- LaScO3/KNbO3, strained to K0.5Ag0.5Ta0.5Sb0.5O3 (001): a dielectric-dependent hybrid+SOC barrier height for holes going from LaScO3 to KNbO3 0.049 eV, calculated E_g(LaScO3) 6.211 eV, calculated E_g(KNbO3) 2.941 eV
- ZrNbNiP (P21/m): r²SCAN ρλ product along the least favorable axis 35.8 ×10⁻¹⁶ Ω m²
- HfO2 (Pca21), Mg on Hf's site next to interstitial H: r²SCAN (remark: the host may rearrange around Mg_Hf–H_i(+1); the host may rearrange around Mg_Hf(0)) binding energy E_b (isolated defects minus complex) for Mg_Hf⁰ + H_i⁺ → (Mg_Hf–H_i)⁺ 0.66 eV
- Hf2Ni2InBi (I-42d): r²SCAN Hf-projected ⟨ω_ph⟩ 120 cm⁻¹, Ni-projected ⟨ω_ph⟩ 203 cm⁻¹, In-projected ⟨ω_ph⟩ 145 cm⁻¹, Bi-projected ⟨ω_ph⟩ 114 cm⁻¹
- CsIrP (P4/nmm): r2SCAN+rVV10 saturation magnetic polarisation J_s 0.032 T, spin polarisation at the Fermi level 1 %
- Tl3Ge2Cl7 (I4/mmm): r2SCAN+rVV10 shifted to the HSE06 gap refractive index at 589 nm (E ⊥ c) 2.59, n (E ∥ c, λ = 589 nm) 2.49
- SrRuSn4 (I4/mcm): r²SCAN number of electrons in occupied 4d states per Ru atom 7.7, centroid of the occupied Ru 4d PDOS (E_F = 0) -1.95 eV, number of electrons in occupied 5s states per Sn atom 1.5, centroid of the occupied Sn 5s PDOS (E_F = 0) -6.97 eV, number of electrons in occupied 5p states per Sn atom 2.6, centroid of the occupied Sn 5p PDOS (E_F = 0) -2.86 eV
- Fr3PbHg2F9 (P-3m1): r²SCAN E_above_hull 0.0 meV atom⁻¹, density 7.77 g/cm³, spin-orbit-corrected formation energy per atom -2.312 eV atom⁻¹
- TiFeNiGa (F-43m): HSE (remark: not the ground state; doubtful: it includes the strain energy of another functional's geometry) formation enthalpy -0.33 eV atom⁻¹
- Ti3S4SeTe (P3m1), at 8 GPa: rev-vdW-DF2 density of states within about 0.2 eV of the Fermi energy 0.361 states/eV per atom
- B3NO6 (C2): DD-RSH-CAM calculated band gap 7.84 eV
- LaY2As3 (Immm): r2SCAN+rVV10 number of electrons in occupied 5d states per La atom 2.0, number of electrons in occupied 4f states per La atom 0.2, centroid of the occupied La 4f PDOS (E_F = 0) -1.44 eV, number of electrons in occupied 4d states per Y atom 1.9, number of electrons in occupied 4s states per As atom 1.5, centroid of the occupied As 4s PDOS (E_F = 0) -10.03 eV
- PtMg3 (Pm-3m): TM V/N 17.4 Å^3/atom [experiment: PtMg3 (P63/mmc): volume 18.87 Å³/atom (diffraction)]
- W3MoSe8 (P-6m2): r2SCAN+SOC (remark: The undoped crystal's own electrons and holes change the coefficient by 10 μV/K or more up to 10¹⁸ per cm³ at 900 K, and the second set's often at heavier doping and lower temperature too. Those values hang on the gap, and on giving electrons and holes the same relaxation time. r2SCAN usually makes a gap too narrow. HSE06 gives these bands a gap of 1.31 eV) thermoelectric power of the undoped crystal parallel to the a axis at 600 K -68 μV/K, thermoelectric power of the undoped crystal parallel to the a axis at 900 K 5 μV/K
- Mn5B3 (Fmmm), neutral boron vacancy (9-fold site), 32-atom cell, Mn-rich: GGA-PBEsol (remark: doubtful: it relaxed to a cell whose proportions differ from the given one's by over 8%) E_f 0.73 eV
- WMoRhCu (Pmmm): HSE formation enthalpy 0.16 eV atom⁻¹
- Al3Ga4N4As3 (Imm2): GGA-PBEsol density of states within about 0.4 eV of the Fermi energy 0.114 states/eV per atom
- Na4SnCl6 (Cmcm): r²SCAN ⟨q_Bader⟩(Na) 0.88 e, ⟨q_Bader⟩(Sn) 1.37 e, ⟨q_Bader⟩(Cl) -0.82 e
- SrZrAg2Zn2 (P-3m1): GGA-PBEsol density of states within about 0.2 eV of the Fermi energy 0.671 states/eV per atom, Hill shear modulus 22.97 GPa, polycrystalline Young's modulus (Hill) 61.45 GPa, C11 134.3 GPa, C12 69.78 GPa, C13 28.56 GPa
- TaNiRu (Cm): r²SCAN second-order elastic constant C46 12.1 GPa
- Sr3Ag4In2 (C2/m): r²SCAN elastic shear modulus 14.0 GPa, Young modulus 37.8 GPa, Poisson's ratio (μ) 0.35, density 6.18 g/cm³, bulk modulus 40.2 GPa, A_U 0.54
- RbNaF2 (P4/nmm): r²SCAN in-plane (ab) hole effective mass 2.9 m_e
- Cd3Hg3Se2TeS3 (Cm): r²SCAN mixing energy relative to Cd3Hg3Se2Te4 and Cd3Hg3Se2S4 in the Cm structure 17.88 meV atom⁻¹
- MoSi2 (Pnma): r²SCAN imaginary part of the dielectric constant due to interband transitions at 0.5 eV 8.1, imaginary part of the dielectric constant due to interband transitions at 0.75 eV 4.7, imaginary part of the dielectric constant due to interband transitions at 1 eV 5.0, imaginary part of the dielectric constant due to interband transitions at 1.25 eV 6.3, imaginary part of the dielectric constant due to interband transitions at 1.5 eV 6.9, imaginary part of the dielectric constant due to interband transitions at 2 eV 7.8
- magnesium selenite (MgSeO3) (Pnma), magnesium vacancy: r2SCAN with HSE06 band edges N_unpaired (q = -1) 1, N_unpaired (q = -2) 0.00
- CaFeC2 (Amm2): r²SCAN B_0 106 GPa
- Ti2Cu4Zn (Immm): r²SCAN ratio of absorption cross-section to particle volume for a small sphere suspended in water at wavelengths of 400 to 700 nm 17 μm²/μm³, ratio of absorption cross-section to particle volume for a small sphere suspended in water at wavelengths of 700 to 1350 nm 4.1 μm²/μm³
- MgHfZn4 (P6/mmm), (0001) surface, ending in Mg over 2 Zn: r²SCAN electron work function 3.54 eV
- BiRuS (P213): r²SCAN formation enthalpy -0.17 eV atom⁻¹
- BaAlAs2O8 (P-3m1): MACE-MPA-0 (machine-learned potential) B_0 69 GPa
- NiPdAu2O4 (C2/m): r2SCAN+U number of electrons in occupied 3d states per Ni atom 8.2, centroid of the occupied Ni 3d PDOS (E_F = 0) -3.57 eV, number of electrons in occupied 4d states per Pd atom 8.0, centroid of the occupied Pd 4d PDOS (E_F = 0) -4.65 eV, number of electrons in occupied 5d states per Au atom 9.4, centroid of the occupied Au 5d PDOS (E_F = 0) -3.62 eV
- NaInSn2F8 (P2/m): HSE calculated band gap 3.95 eV